PET-OMat-S (machine-learned potential) predicts that GeSn8C (space group Cm) has a V/N of 30.4 A^3/atom.
rev-vdW-DF2 predicts that Nb2V2S5Se3 (space group Pm) (spins ferromagnetic) has a density of states N(E) averaged over approximately E_F ± 0.4 eV of 0.595 states/eV per atom, a spin polarization around the Fermi energy of 11.13 % and a largest local magnetic moment (spin contribution) of 0.789 μ_B.
PBEsol predicts that HfZn2O4 (space group Imma) has a directionally averaged hole effective mass (harmonic mean) of 1.437 m₀, a modulus of rigidity (Hill average) of 57.82 GPa, a modulus of elasticity (Hill average) of 154.6 GPa, a polycrystalline Poisson's ratio ν (Hill average) of 0.337 and a polycrystalline P-wave velocity of 5.565 km s⁻¹.
r²SCAN+U shifted to the HSE06 gap predicts that Mn2Sr2O5 (space group Pbam) has an optical absorption edge at 1 μm⁻¹ (direct transitions only) of 3.17 eV, a calculated absorption onset relative to the band gap of 0.02 eV, an optical absorption edge at 10 μm⁻¹ (direct transitions only) of 3.45 eV, a linear absorption coefficient (direct transitions, 589 nm) of 0.00 per μm and an ideal PCE at 0.5 μm absorber thickness (direct transitions only) of 3.0 %.
r2SCAN predicts that AlAu4La (space group Cmmm) has a shear modulus G of 36.1 GPa, an elastic modulus of 98.1 GPa, a Poisson ratio of 0.36, a mass density of 12.9 g cm⁻³, a K of 116 GPa and an A_U of 0.18.
r²SCAN with HSE06 band edges predicts that Sm on Sc's site in Sc3Ga5O12 (space group Ia-3d) (in the growth that favours it most) has a formation energy at the VBM for charge state 0 of -0.01 eV.
HSE06+BSE gives wolframite-type WMgO4 (space group P2/c) (+1.6% biaxial strain in the (001) plane, other dimensions held) an E_b (lowest direct exciton) of 1.044 eV, a lowest dipole-allowed exciton energy of 3.975 eV and a refractive index at λ = 589 nm from the Bethe–Salpeter equation of 2.196. When unstrained WMgO4 (P2/c) is measured, the refractive index is 2.0478 (at 633 nm, middle principal value, prism coupler).
r2SCAN gives SnCuP (space group P-6m2) a Cu-3d N(E_F) per eV per Cu atom of 0.10, a Sn-5s N(E_F) per eV per Sn atom of 0.053, a Sn-5p N(E_F) per eV per Sn atom of 0.16 and a P-3p N(E_F) per eV per P atom of 0.30.
r²SCAN+rVV10 with HSE06 band edges gives Se vacancy in ZrSe3 (space group P21/m) (site 2e at 0.61 0.25 0.83, in the growth that favours it most) a defect formation energy with E_F halfway between the VBM and CBM of 0.57 eV.
PBEsol predicts that SnFeAg2Se4 (space group Pmn21) (remark: not the ground state) has a unit-cell edge length a of 8.153 Å, a length of lattice vector b of 7.245 Å, a unit-cell parameter c of 6.860 Å, a mass density of 5.788 g cm⁻³, an average nearest-neighbor distance ⟨d_NN⟩ of 2.451 Å and an average bond length from Se to its 4 closest atoms of 2.550 Å.
r²SCAN+rVV10 gives C10H14Cl2N2O2Pd (space group P-1) a distance to the convex hull of 288 meV atom⁻¹, a cohesive energy (E_coh) of 4.48 eV/atom and a mass density of 1.98 g cm⁻³.
r²SCAN+SOC predicts that GaInZnO4 (space group Cmcm) has an undoped electrical conductivity over relaxation time at 900 K of 0.00058 ×10¹⁸ per Ω m s.
r²SCAN+rVV10 gives Rh4Ru5 (space group R-3m) a hyperbolic bandwidth of 0.00 eV, a chroma C* of 1, a CIELAB L* of 89, a CIE a* of 0.00, a CIELAB yellow-blue coordinate b* of 0.0 and a smallest principal plasma frequency ħω_p of 5.47 eV.
r2SCAN predicts that Rh2CoMn3As3 (space group Amm2) has a shear modulus G of 54 GPa and an elastic modulus of 141 GPa.
r²SCAN+rVV10 predicts that the (11-20) surface plane of BiSbAsTe3SI (space group R3m) has a specific surface energy of 0.41 J/m^2.
r2SCAN gives GaCuAgF6 (space group C2/c) (at 300 K) a 50% thermal conductivity accumulation frequency of 44 cm-1 and a 90% thermal conductivity accumulation frequency of 203 cm-1.
r2SCAN predicts that ZnIr2Sr2 (space group Immm) has a real part ε_1 of the complex permittivity for 633 nm light of -2.0 and an imaginary part of the dielectric function at 633 nm of 16.
WC predicts that CoNiSi4 (space group Pmmn) (-1.5% biaxial strain in the (100) plane) has a density of states N(E) averaged over approximately E_F ± 0.4 eV of 0.194 states/eV per atom, a ΔE vs. the undeformed cell of 6.008 meV atom⁻¹ and an average in-plane stress (tensile positive) of -5.324 GPa.
r2SCAN gives Pt6FeTa (space group P4/mmm) a magnetic moment of 0.52 μB per atom.
r2SCAN predicts that Ir3Ga7 (space group Im-3m) has an elastic constant C11 of 208 GPa, an elastic constant C12 of 95.3 GPa and an elastic constant C44 of 37.7 GPa.
r²SCAN+rVV10 gives AgLaCaTe3 (space group P21/m) a high-frequency edge of the phonon DOS of 214 cm-1, a highest Γ-point LO phonon wavenumber of 214 cm-1, a phonon band center of 106 cm-1, a Debye temperature θ_D from the average phonon frequency of 204 K, a largest phonon DOS gap of 7 cm-1 and a zero-point energy (ZPE) of 19.8 meV atom⁻¹.
r2SCAN gives Mg3KRb2H9 (space group P63/mmc) a mass density of 2.32 g cm⁻³, an energy relative to the most stable decomposition products of 5 meV atom⁻¹ and a cohesive energy (E_coh) of 2.24 eV/atom.
r2SCAN predicts that Pa2FrF11 (space group Ibam) has an electric field gradient V_zz at Fr of -14.2 ×10²¹ V/m², a francium electric field gradient (EFG) asymmetry parameter of 0.32, an electric field gradient V_zz at Pa of 29.8 ×10²¹ V/m² and a protactinium electric field gradient (EFG) asymmetry parameter of 0.43.
PBEsol gives Pt4Os (space group I4/m) a lowest zone-center optical phonon frequency (negative if imaginary) of 120.0 cm-1.